Calculated properties

Formula; Symmetry; Method; Remark; Formation energy from the elements [eV/atom]; observed
V6Si4O13F2; P-1; r2SCAN+rVV10; -; -2.75; -
ZrNi2Sb; Fm-3m; DFT-LDA; -; -0.49; -
ZrCu2Zn; Fm-3m; r2SCAN meta-GGA; -; -0.25; -
WCu4; I4/mmm; PET-MAD-S 1.6 (machine-learned potential); -; 0.19; -
HfMn11B; P1; r2SCAN meta-GGA; -; 0.02; -
CaMgYWO6; Cm; DFT-LDA; doubtful: it includes the strain energy of another functional's geometry; -3.06; -
V3ZnCu; I4mm; MS-B86bl; -; -0.01; -
Tl3Hg2PaSe6; C2/m; r2SCAN+rVV10; -; -0.71; -
Mn3Ir5; Cmmm; r2SCAN meta-GGA; -; -0.33; -
ferroelectric LiNbO3; R3c; GGA-PBEsol; -; -2.63; formation enthalpy = -1342 kJ/mol (rhombohedral, powder, 298 K, oxide melt solution calorimetry with thermochemical cycle)
mercury(II) metavanadate; Pbcn; r2SCAN+D4; -; -2.07; -
Ca8Pd3Au2; Cmmm; r2SCAN meta-GGA; -; -0.60; -